Computed values

formula, space group, case, theory, remark, result, experiment
CeOs2, #227, -, DFT-r2SCAN, -, bulk modulus K 220 GPa, -
Si3N4, -, "migration of the chromium interstitial, β-phase, q=+1, unpaired electrons: 5", DFT-r2SCAN, this method missed its lab check, barrier height for migration in the [0 0 1] direction 0.13 eV, -
YSc2Se, #63, -, DFT-r2SCAN, -, G 47.1 GPa; modulus of elasticity in tension 115 GPa; Poisson's ratio (μ) 0.22; crystallographic density Dx 4.62 g/cm3; bulk modulus B 68.6 GPa; universal anisotropy index A^U 0.32, -
cubic BaF2, Fm-3m, started as fluorite, SCAN0, -, calculated energy band gap 9.76 eV, "band gap = 10.59 eV (fluorite, low temperature)"
1T-SnSe2, -, tin-site nickel, r2SCAN+rVV10 with HSE06 band edges, -, E(+2/+1) - E_VBM 0.16 eV; E_CBM - E(+2/+1) 1.14 eV; E(+1/0) - E_VBM 0.21 eV; E_CBM - E(+1/0) 1.09 eV; E(0/-1) - E_VBM 1.16 eV; E_CBM - E(0/-1) 0.14 eV, -
ZrTi2As, Cmcm, -, DFT-r2SCAN, -, partial DOS of Zr 4d states at EF per eV and Zr atom 0.54; partial DOS of Ti 3d states at EF per eV and Ti atom 0.94; partial DOS of As 4s states at EF per eV and As atom 0.009; partial DOS of As 4p states at EF per eV and As atom 0.045, -
Mo3Te5, #6, -, r2SCAN+rVV10, -, total magnetic moment per atom 0.00 μ_B/atom, -
Ir10Au16Be14Zn4Al, #87, -, DFT-r2SCAN, -, crystallographic density Dx 15.17 g/cm3; energy relative to competing phases 26 meV per atom; cohesive energy 4.59 eV atom⁻¹; N(EF) 0.20 per eV per atom, -
cochromite (CoCr2O4), -, -, PBEsol+DMFT at 600 K, -, "percentage of magnetic-ion-derived states at the poorer edge of the DMFT gap Eg, reported as 0 if Eg is zero or set by a wide band 68 %", -
"amorphous tin aluminum zinc silicon oxide (Al/(Sn+Al+Zn+Si) = 0.34, Zn/(Sn+Al+Zn+Si) = 0.25, Si/(Sn+Al+Zn+Si) = 0.05)", -, -, r2SCAN+rVV10, a learned potential made the glass, dens. 5.069 g/cm3; modulus of elasticity in tension 122 GPa; average cation coordination number 4.94; average bond length 1.950 angstrom; E_form -2.26 eV atom⁻¹, -
CsAs2Se3, #62, "selenium-site bromine, site 4c at 0.09 0.25 0.59", DFT-HSE06, -, E(+1/0) - E_VBM 1.29 eV; E_CBM - E(+1/0) 0.79 eV; E(0/-1) - E_VBM 1.36 eV; E_CBM - E(0/-1) 0.72 eV, -
Ta4Ir5Zn, #123, -, DFT-r2SCAN, -, unscreened Drude plasma energy 6.62 eV; minimum unscreened plasma energy over polarizations 5.59 eV; percentage of solar radiation absorbed by an opaque slab 40 %; visible transmittance T_vis at a film thickness of 10 nm 20 %; hyperbolic spectral bandwidth Δ(ħω) 0.00 eV; average interband dielectric loss factor ε″ over the 800–2500 nm band 17, -
BN, #187, -, r2SCAN+rVV10, -, phonon cut-off frequency ν_max 1622 cm-1; highest LO phonon frequency at Γ 1622 cm-1; average phonon frequency 841 cm-1; TD derived from the average phonon frequency 1614 K; largest phonon DOS gap 18 cm-1; zero-point energy correction 156.4 meV per atom, "BN (F-43m): Debye temperature = 1860 K (calorimetric, T→0 limit from published cryogenic heat capacities); BN (cubic, F-43m): zone-centre LO phonon = 1310 cm⁻¹"
LiAgMnCl4, #74, -, r2SCAN+U shifted to the HSE06 gap, -, zero-frequency electronic refractive index 1.79; clamped-ion dielectric permittivity ε(∞) 3.22; real part of the complex refractive index at 589 nm 1.82; zero-frequency electronic birefringence Δn(0) 0.025; double refraction for 589 nm light 0.026; Abbe number (νd) 37, -
Ca2N on β-Ga2O3(100), -, -, r2SCAN with HSE06 band edges, this method failed its lab check, p-type SBH 4.16 eV, -
Pb3(AsO4)2, #14, -, DFT-r2SCAN, -, formation enthalpy -1.45 eV atom⁻¹, formation enthalpy = -1780.2 kJ/mol (298 K)